First-principles data

| Formula | Space group | Theory | E_form [eV/atom] | experiment |
|---|---|---|---|---|
| Na2ZrWN4 | I-4 | r²SCAN | -0.96 | - |
| AgScP2S6 | P-31c | r²SCAN+rVV10 | -0.79 | - |
| triuranium disilicide | Pbam | GGA-PBE | -0.21 | U3Si2 (P4/mbm): formation enthalpy -166 kJ/mol (high-temperature drop calorimetry) |
| Ag2MgO4 | P2/m | r²SCAN+rVV10 | -0.78 | - |